formula	space group	system	functional	remark	result	lab value
C10H18Br2N4S2Sn	P-1, No. 2	at 6 GPa	r2SCAN+D3(BJ)	doubtful: the cells may differ in a second way, such as a distortion that only some of them made, so their differences needn't come from the stated change; without LO-TO splitting	top optical phonon 3396 cm⁻¹	-
Pb2TlF5	I4/mmm, No. 139	-	LDA	doubtful: it includes the strain energy of another functional's geometry	energy of formation -2.23 eV per atom	-
MgCuO2	I41/amd, No. 141	at 600 K	r2SCAN	-	frequency below which heat is carried (50%) 93 cm-1; frequency below which heat is carried (90%) 291 cm-1	-
InGa3N4	Cm	-	r2SCAN + spin-orbit coupling	-	undoped Seebeck coefficient (best conducting, 900 K) -540 μV/K; undoped Seebeck coefficient (second, 900 K) -701 μV/K; undoped Seebeck coefficient (third, 900 K) -640 μV/K	-
epsilon-In2S3	-	+5.4% shear strain between [11-20] and [1-100]	PBEsol	-	theoretical smallest direct gap 0.615 eV	unstrained In2S3 (β, tetragonal, spinel type, I41/amd): smallest direct gap = 2.03 eV
BaCa2Cu2Ga2	R-3m	-	r2SCAN	-	density of states within about 0.2 eV of the Fermi level 0.680 states/eV per atom	-
SnLa3O	Pm-3m, No. 221	-	PBEsol	-	bulk modulus 78 GPa	-
Cs2CaMgSb2	P-4m2	on the lattice of Cs2CaMgBi2	PBEsol	-	theoretical smallest direct gap 1.187 eV	-
Hf5BN4	I4/m, No. 87	at 1.5 GPa	r2SCAN	-	lowest optical phonon at the zone centre (negative if imaginary) 126.0 cm⁻¹	-
SrSbAsO6	P312, No. 149	(0001) surface plane, outermost layer a half-occupied layer of Sr, subsurface 3 O, from the bulk band edges	HSE06	-	surface electron affinity 0.42 eV	-
Ta(110) [Im-3m]/LaOS(110) [Cmce]	-	-	r2SCAN+rVV10	this method failed a lab check: work of separation	work of separation 2.51 J/m²	-
amorphous 78.8SiO2-16.4Sc2O3-4.8Ta2O5 (mol%)	-	-	r2SCAN	a learned potential made the glass	formation energy -3.094 eV/atom	-
Cd3MgTe4	P-43m, No. 215	self-trapped hole (STH)	r2SCAN+rVV10	no self-trapped carrier was found	trapping energy 0.00 eV	-
GaCaP	Pnma, No. 62	-	r2SCAN	-	shear modulus 37.1 GPa; Young's modulus 91.9 GPa; Poisson ratio 0.24; density 3.59 g/cm³; hydrostatic bulk modulus 58.2 GPa; universal anisotropy index 0.18	-
YAlO3(100) [Pnma]/La2Hf2O7(110) [Fd-3m] stack, fit 2	-	-	r2SCAN+rVV10 with HSE06 band edges	-	valence offset (film less substrate) -0.858 eV; conduction offset (film less substrate) 0.594 eV	-
K3Pb2CeSe6	C2/m	-	r2SCAN+rVV10	-	states at the Fermi level 0.57 per eV per atom	-
tetragonal LaOF	-	-	r2SCAN	-	electron mass (in the ab plane) 2.5 m_e; electron mass (along c) 8.2 m_e	-
Al2EuGe2	P-3m1, No. 164	(11-20) surface plane, 6.3 Å film	PBEsol	-	theoretical band gap 0.00 eV	-
ZrInSr2S5	Cmc21, No. 36	-	HSE06	-	sizes of the largest moments within atomic spheres (Zr) 0.44 μB	-
MoZrPaO6	P-31c, No. 163	-	r2SCAN+U	-	hole mass (in the ab plane) 3.2 m_e	-
Pd6CrTi	P4/mmm, No. 123	-	r2SCAN	-	nearest neighbours (Pd–Pd) 2.73 Å; nearest neighbours (Ti–Pd) 2.73 Å; nearest neighbours (Cr–Pd) 2.75 Å	-
Be2PbK2F8	R-3m, No. 166	holes in the valence band	HSE06 + spin-orbit coupling	-	Seebeck coefficient at 900 K (doping 1e+18 per cm³) 829 μV/K; Seebeck coefficient at 900 K (doping 1e+19 per cm³) 631 μV/K; Seebeck coefficient at 900 K (doping 1e+20 per cm³) 432 μV/K; Seebeck coefficient at 900 K (doping 1e+21 per cm³) 230 μV/K	-
Ta2MnS6	P-1, No. 2	-	r2SCAN+rVV10	-	elastic constant (C44) 27.5 GPa; elastic constant (C55) 24.6 GPa; elastic constant (C66) 14.0 GPa; elastic constant (C14) -7.5 GPa; elastic constant (C15) 1.1 GPa; elastic constant (C16) -1.1 GPa	-
PtLaSbO6	P312, No. 149	at 600 K	r2SCAN	-	median free path (heat carriers) 16 nm; median speed (heat carriers) 2.6 km/s; median lifetime (heat carriers) 6.5 ps	-
CaCu5-type Ni5La	-	-	r2SCAN	-	log moment slope with log volume 1.29; hydrostatic bulk modulus 146 GPa	bulk modulus = 126.8 GPa (single crystal)
Cs2(C6HO4Cl2)2(C6H2O4Cl2)·6H2O	P-1, No. 2	-	r2SCAN+rVV10	-	electron mass (along c) 3.5 m_e	-
PaNi2Rb3O6	C2/m, No. 12	-	r2SCAN+U	-	elastic constant (C11) 163 GPa; elastic constant (C12) 74.5 GPa; elastic constant (C13) 47.6 GPa; elastic constant (C22) 154 GPa; elastic constant (C23) 48.8 GPa; elastic constant (C33) 193 GPa	-
BaB2Se6	Cmce	O on Se's site, site 8f at 0 0.1 0.36, in the growth that favours it most	r2SCAN with HSE06 band edges	further charges may be stable	formation energy with Fermi level at valence band top (charge 0) 0.88 eV	-
NaBSiS4	I-4, No. 82	-	PBEsol	-	lowest optical phonon at the zone centre (negative if imaginary) 96.17 cm⁻¹; mean electronic relative permittivity 5.102; long-wavelength refractive index (mean over directions) 2.259; birefringence (extraordinary less ordinary index) -0.024	-
Pt3Ag5	P4/mmm	-	PBEsol	doubtful	density of states within about 0.2 eV of the Fermi level 0.720 states/eV per atom	-
Zr3SiC	Cmcm, No. 63	(011) surface plane, outermost layer 2 Zr, subsurface Zr	r2SCAN	-	tensile surface stress averaged over directions 2.4 N/m	-
CrCo3Se4	P-43m, No. 215	-	r2SCAN+U and HSE06	-	largest shear thickness coupling k2 9.6 %; largest clamped film e31f 0.62 C/m²; largest harvesting figure 2.9 GPa	-